Experimental results

Q: What volume of the unit cell has been measured for C5H8ON2F4 (C2/c, 80 atoms per cell, 93 K, diffraction)?
A: 723.2 Å³, or 9.04 Å³ per atom.

Q: What volume of the unit cell has been measured for H10C3IN (P21/m, Z = 2, 93 K, diffraction)?
A: 315.5 Å³, or 10.52 Å³ per atom.

Q: What volume of the unit cell has been measured for Mg5Si16Pd10 (F-43m, Z = 4, diffraction)?
A: 1995 Å³, or 16.09 Å³ per atom.

Task: give the experimental result for TeH6C2SBr4 (P-1, 28 atoms per cell, 120 K, diffraction).
Answer: volume of the unit cell 512.5 Å³, or 18.30 Å³ per atom

Task: give the experimental result for TaH5C3NCl5 (Pna21, 60 atoms per cell, 293 K, diffraction).
Answer: volume of the unit cell 1098 Å³, or 18.30 Å³ per atom

Task: give the experimental result for Cu2MnSn (cubic, Fm-3m, Z = 4).
Answer: volume of the unit cell 235.8 Å³, or 14.74 Å³ per atom

Q: What volume of the unit cell has been measured for Li3CuO3 (Li3AuO3 type, P42/mnm, 28 atoms per cell, powder, X-ray diffraction)?
A: 271.6 Å³, or 9.70 Å³ per atom.

Task: give the experimental result for Cr2O3 (corundum, R-3c, hexagonal axes, Z = 6).
Answer: volume of the unit cell 285.4 Å³, or 9.51 Å³ per atom

Task: give the experimental result for LaRh2Ge2 (CeAl2Ga2 type, I4/mmm, Z = 2).
Answer: volume of the unit cell 184.5 Å³, or 18.45 Å³ per atom

Q: What volume of the unit cell has been measured for CaC4O4 (SrADC type, tetragonal, I41/amd, 36 atoms per cell, 300 K, X-ray diffraction)?
A: 482.6 Å³, or 13.40 Å³ per atom.

Q: What volume of the unit cell has been measured for Sn(SeO3)2 (Pa-3, 36 atoms per cell, single crystal, single-crystal X-ray diffraction)?
A: 545.8 Å³, or 15.16 Å³ per atom.

Q: What volume of the unit cell has been measured for C12H16N6NiO2S2 (P-1, Z = 1, 293 K, diffraction)?
A: 430.9 Å³, or 11.05 Å³ per atom.